DFT results

gadolinium ditelluride in #129 / DFT (r2SCAN) / atomic volume: 30 A^3/atom
fcc copper, (110) plane strained biaxially by +0.5% / r2SCAN+D3(BJ) / atomic volume: 11 A^3/atom; vs experiment: unstrained Cu (Fm-3m): volume = 11.81 Å³/atom (diffraction)
Al2FeZnTe6 in #1 / r2SCAN+rVV10 / atomic volume: 28 A^3/atom
AgK3Rb2O2Te in #25, (100) plane strained biaxially by +1% / MACE-MPA-0 (machine-learned potential) / atomic volume: 33 A^3/atom
Pb5MgSe6 in #155 / MACE-MPA-0 (machine-learned potential) / atomic volume: 35 A^3/atom
AlV3Nb2 in #166 / DFT (PBEsol) / atomic volume: 15 A^3/atom
Mn3TlSe5 in #12 / DFT (r2SCAN) / atomic volume: 23 A^3/atom
Cu5S4 in I-42m / DFT (r2SCAN) / atomic volume: 16 A^3/atom
Al9NbTaHf in #42 / GAM / atomic volume: 16 A^3/atom
Y2CBi in #166 / DFT (r2SCAN) / atomic volume: 23 A^3/atom